Formula  Space group  System  expt.  Theory  Remark  Result
Li3Na3Sb2  P3m1, #156  -  -  PET-MAD-S 1.6 (machine-learned potential)  -  volume 25 Å3/atom
NdIrPt2Be2  Pmma  -  -  r2SCAN+rVV10, from the Fermi surface  -  ⟨ħω_p⟩ 5.29 eV
SnOs2Ge2  Pbcn, #60  -  -  r2SCAN+rVV10  -  volume 16 Å3/atom
Li6O4  C2/m, #12  -  -  DFT-r2SCAN  -  crystallographic density Dx 2.11 g/cm^3; decomposition energy ΔEd (compound minus competing phases) 29 meV atom⁻¹; atomisation energy per atom 3.85 eV atom⁻¹
MgRa2  I4/mmm, #139  -  -  isotropic Eliashberg theory in PBEsol, with spin-orbit coupling  -  Tc obtained from the isotropic Eliashberg equations with spin–orbit coupling (SOC) 0.0 K
Zr2CuSb3  P-4m2  -  -  DFT-r2SCAN  -  crystallographic density Dx 7.63 g/cm^3; atomisation energy per atom 4.35 eV atom⁻¹; density of states at the Fermi energy 0.449 per eV per atom
GaBPSb  P3m1, #156  -4.5% uniaxial strain along [0001]  -  AM05  -  ΔE vs. the undeformed cell 29.43 meV atom⁻¹; uniaxial stress σ (positive in tension) -11.14 GPa
Pt3Y2Si  Pc, #7  -  -  DFT-r2SCAN  -  crystallographic density Dx 11.38 g/cm^3; decomposition energy ΔEd (compound minus competing phases) 24 meV atom⁻¹; atomisation energy per atom 6.27 eV atom⁻¹; density of states at the Fermi energy 0.34 per eV per atom
LaCoSi  P4/nmm  -  -  DFT-r2SCAN  -  E_f -0.6 eV atom⁻¹
InAgCs2Cl6 double perovskite  -  -  -  HSE06@PBE  -  calculated min. direct gap 2.256 eV
AlGa2N3  I-4m2, #119  -  -  DFT-PBEsol  -  CBM effective mass 0.21 m0
BiLi2SbS4  C2, #5  -  -  DFT-HSE06  -  net magnetization 0.0 μB per atom
hexagonal LiO  -  at 6 GPa  -  DFT-PBEsol  -  volumetric change -6.512 %
Lu2Te7  C2/m, #12  -  -  r2SCAN+rVV10  -  E_f -0.7 eV atom⁻¹
Y2Se3Br  Immm, #71  -  -  DFT-r2SCAN  -  minimum CB to CB+1 separation ΔE_min around the CBM 1.00 eV; minimum VB1–VB2 splitting over states near the VBM 0.06 eV; lightest in-plane electron effective mass (r2SCAN) 0.13 m0; in-plane electron effective mass anisotropy m*_max/m*_min (r2SCAN) 323.7
H3SI  R3m, #160  -  -  DFT-r2SCAN  -  volume 19 Å3/atom
GaZnPt2  P4/mmm, #123  -  -  r2SCAN with the coupling to phonons  -  r2SCAN Sommerfeld coefficient 2.90 mJ/(mol K²)
MgMoN2  P63/mmc  -  -  DFT-r2SCAN  -  E_f -1.0 eV atom⁻¹
M'-type TaYO4  -  -  TaYO4 (C2/c): optical gap = 5.0 eV (single crystal, absorption edge from Tauc plots of polarized transmittance)  HSEsol  -  calculated min. direct gap 5.953 eV
antiperovskite ZnCNi3  -  -  -  DFT-PBEsol  -  crystallographic density Dx 8.177 g/cm^3; mean nearest-neighbour distance 2.014 Å; lattice constant a 3.720 Å; mean distance d_avg of the 12 nearest atoms from the Zn site 2.630 Å
NbKS2  P6_3/mmc, #194  -  -  DFT-r2SCAN  -  averaged effective mass of the heavier carrier type (electron or hole) 0.86 m0
TlCs3Br4  I4_1/amd, #141  -  -  r2SCAN+rVV10  -  crystallographic density Dx 5.23 g/cm^3; decomposition energy ΔEd (compound minus competing phases) 15 meV atom⁻¹; atomisation energy per atom 3.09 eV atom⁻¹
GeSb2Te4  -  isolated sheet, two layers, turned 180°, Te over a deeper Te  -  DFT-HSE06  doubtful: the gap is so narrow that the bands may be crossed or inverted  calculated bandgap 0.1 eV
Bi2Ba3Li  I4/mmm, #139  -  -  DFT-r2SCAN  -  crystallographic density Dx 5.96 g/cm^3; decomposition energy ΔEd (compound minus competing phases) 22 meV atom⁻¹; atomisation energy per atom 3.05 eV atom⁻¹; density of states at the Fermi energy 0.25 per eV per atom
SnBaS2  P2_1/c, #14  -  -  r2SCAN+rVV10  -  averaged effective mass of the heavier carrier type (electron or hole) 0.66 m0
RbNiSe2H  P2_1/m, #11  -  -  DFT-r2SCAN  -  calculated bandgap 0.7 eV
PrRhAs  I41md  -  -  PBEsol, quasi-harmonic to first order  -  linear thermal expansivity α averaged from 300 K to 1000 K using the PBEsol functional 9.3 ×10⁻⁶ K⁻¹; direction-averaged linear CTE at 300 K from PBEsol 8.8 ×10⁻⁶ K⁻¹; thermodynamic Gruneisen parameter γth from PBEsol at T = 300 K 1.62; thermal pressure coefficient αK_T at 300 K (PBEsol) 3.12 MPa/K
TlCl3  C2/m, #12  -  -  G0W0 with spin-orbit coupling  -  calculated bandgap 4.0 eV
Mo2AsPTe2  P6_3mc, #186  no spin  -  r2SCAN+D4  -  crystallographic density Dx 7.09 g/cm^3
Pt3BaSe4  Pm-3n, #223  no spin  -  DFT-r2SCAN  -  shear modulus G 38 GPa; Young's modulus E 101 GPa
NiMn2ReO6  R3  -  -  r2SCAN+U  -  max. atomic moment 4.13 μB; μ0M 0.96 T; unsigned degree of spin polarisation at EF 100 %; energy by which FM order is favored over the best competing order -9 meV per magnetic atom
InSc2N3  P-3m1, #164  -  -  DFT-PBEsol  without LO-TO splitting  highest optical phonon frequency at Γ 615 1/cm